DFT results

GGA-PBEsol gives AlAu2GaS4 [I-4, no. 82] an effective mass of electrons of 0.08 m0. r²SCAN+rVV10 with HSE06 band edges predicts that the Bi2GeTe4(0001)/As2S3(010) heterojunction has a valence band offset (Bi2GeTe4 relative to As2S3) of 1.01 eV. r²SCAN+rVV10 gives SSe2Sn2 [Immm, no. 71] (remark: metallic, and in good metals electrons carry most of the heat) a B/G ratio of 1.64, a longitudinal sound velocity vL of 3.44 km/s, a sound velocity vT (shear mode) of 1.99 km/s, a Debye-averaged speed of sound of 2.21 km/s, a Debye temperature of 224 K and a glass limit of κ_lat of 0.48 W m-1 K-1. PBEsol + SOC gives PdPtAuIn [Pmmm] a Tc (μ* = 0.10) of 0.00 K and a Tc (μ* = 0.16) of 0.00 K. GGA-PBEsol gives Hf3Re3N [Fd-3m] a total magnetic moment per atom of 0.00 μB per atom. r²SCAN+rVV10 predicts that Cs2ZrCl6(110) on top of InP(110) has an ideal work of separation (W_sep) of 0.134 J m-2, a minimum distance across the interface d_min of 3.02 angstrom and an interface dipole Δ of -0.361 eV. r²SCAN gives TiPdPtIn [F-43m] a lightness (L*) of 73, an a* value of 3, a b* value of 8 and a chroma (C*ab) of 8. r²SCAN+U predicts that NiO7P2 [R-3, no. 148] has a shear modulus of elasticity of 65.6 GPa, a Young's modulus of 159 GPa, a ν of 0.21, a theoretical density of 3.33 g/cm³, a bulk modulus under hydrostatic loading of 83.8 GPa and a universal elastic anisotropy (AU) of 0.78. r²SCAN predicts that Al3RhTa2 [P6_3/mmc, no. 194] has a reflectivity at 450 nm of 50 %, a reflectivity at 550 nm of 48 %, a reflectivity at 633 nm of 51 % and a reflectivity at 650 nm of 52 %. HSE06 + SOC gives holes in AlBaHSi [P3m1, no. 156] a maximum S²σ/τ at 300 K for abs(S) ≥ 100 μV/K of 8.8 ×10¹⁰ W/(m K² s). r²SCAN predicts that AgGaGeS4 [P1, no. 1] has a B/G ratio of 2.06, a longitudinal sound velocity vL of 3.81 km/s, a sound velocity vT (shear mode) of 2.07 km/s, a Debye-averaged speed of sound of 2.31 km/s, a Debye temperature of 242 K and a glass limit of κ_lat of 0.55 W m-1 K-1. HSE06 + SOC gives negative charge carriers (e⁻) in Cu2ScTe4Y [P2/m, no. 10] a peak thermoelectric power factor per relaxation time at 300 K of 14 ×10¹⁰ W/(m K² s), a peak thermoelectric power factor per relaxation time at 600 K of 38 ×10¹⁰ W/(m K² s) and a peak thermoelectric power factor per relaxation time at 900 K of 61 ×10¹⁰ W/(m K² s). r²SCAN predicts that CaCu6La4S10 [P-1, no. 2] has a mean net atomic charge of Ca from Bader analysis of 1.47 e, a mean net atomic charge of La from Bader analysis of 1.89 e, a mean net atomic charge of Cu from Bader analysis of 0.46 e and a mean net atomic charge of S from Bader analysis of -1.18 e. r²SCAN gives InRh4Sc5 [P4/mmm, no. 123] a lightness (L*) of 73, an a* value of 5, a b* value of 10 and a chroma (C*ab) of 11. r²SCAN gives AgF4Pd [P2_1/c, no. 14] a Néel temperature of 61 K, a mean-field critical temperature of 101 K, a Weiss temperature θW of -88 K, a spin wave (SW) bandwidth WSW of 58 meV, a largest spin-wave velocity of 23 km/s and a minimum magnon velocity v_min of 6.9 km/s. r²SCAN predicts that Au4CaSc [P4/mmm, no. 123] has a lightness (L*) of 75, an a* value of -7, a b* value of 6 and a chroma (C*ab) of 9. DFT-LDA gives O2Sr [I4/mmm, no. 139] (at 12 GPa) a calculated minimum direct band gap of 2.562 eV. r²SCAN predicts that mu-Co7Mo6 has a mean net atomic charge of Mo from Bader analysis of 0.35 e and a mean net atomic charge of Co from Bader analysis of -0.30 e. r²SCAN + SOC gives AlIn3N4 [Cm, no. 8] (remark: The undoped crystal's own electrons and holes change the coefficient by 10 μV/K or more up to 10¹⁹ per cm³ at 900 K, and the second set's often at heavier doping and lower temperature too. Those values, of which some even have their sign reversed, hang on the gap, and on giving electrons and holes the same relaxation time. r2SCAN usually makes a gap too narrow. HSE06 gives these bands a gap of 1.42 eV) a σ/τ at zero doping and T = 600 K of 0.0042 ×10¹⁸ per Ω m s and a σ/τ at zero doping and T = 900 K of 0.087 ×10¹⁸ per Ω m s. PET-MAD-S 1.6 (machine-learned potential) predicts that tetragonal KNbO3 has an average volume per atom of 13.1 Å3/atom. In the lab, it shows a volume of 12.98 Å³/atom (diffraction). HSE predicts that As2GeIn4S [I-4, no. 82] has a calculated lowest direct bandgap of 0.46 eV and a bandgap calculated with spin–orbit coupling (SOC) of 0.38 eV. r²SCAN predicts that CaYSe2 [P4/mmm] has a formation enthalpy of -2.15 eV atom⁻¹. r²SCAN predicts that Au4BiGeLa2 [P-3m1, no. 164] has a calculated band gap of 0.00 eV. r²SCAN gives CoCrTa [Imma, no. 74] an ε″ (interband, 3 eV) of 22 and an ε″ (interband, 5 eV) of 11. r²SCAN predicts that Ba2SrZn3 [P4/mmm, no. 123] has a calculated band gap of 0.00 eV. r²SCAN+rVV10 with HSE06 band edges predicts that Si on Al's site in BaAl2Te4 [P4/nbm] (site 2c at 0.75 0.25 0, in the growth that favours it most) has a defect formation energy E^f for a mid-gap Fermi level of 0.32 eV. r²SCAN gives AsCoS [Pmn2_1, no. 31] an average second-order on-site IFC of Co atoms of 261 N/m, an average second-order on-site IFC of As atoms of 223 N/m and an average second-order on-site IFC of S atoms of 205 N/m. HSE predicts that Cu2Fe3O8Se2Sr4 [I4/mmm, no. 139] has a calculated band gap of 0.00 eV. HSE gives a Gd_Th center in O9P2Th2 [Cmce, no. 64] (remark: 4f levels left out) an acceptor level (1−/0) above Ev of 1.52 eV and an acceptor level (1−/0) below Ec of 5.43 eV. r²SCAN predicts that MnRh3S4 [P-43m] has a Vzz at the S nucleus of -6.68 ×10²¹ V/m², an asymmetry parameter η of the S EFG tensor of 0.09, a S NQCC (absolute value) of 11.2 MHz and a maximum sulfur nuclear quadrupole resonance (NQR) frequency of 5.61 MHz. r²SCAN gives FLaO4W [C2/m, no. 12] a calculated band gap of 4.87 eV. r²SCAN gives the 99Ru Mössbauer parameters of FeRh2Ru [P4/mmm, no. 123] a ruthenium isomer shift referenced to metallic ruthenium of -0.06 mm/s, a Mössbauer quadrupole coupling of ruthenium of -0.14 mm/s, a Vzz at the Ru nucleus of -1.75 ×10²¹ V/m² and an asymmetry parameter η of the Ru EFG tensor of 0.00.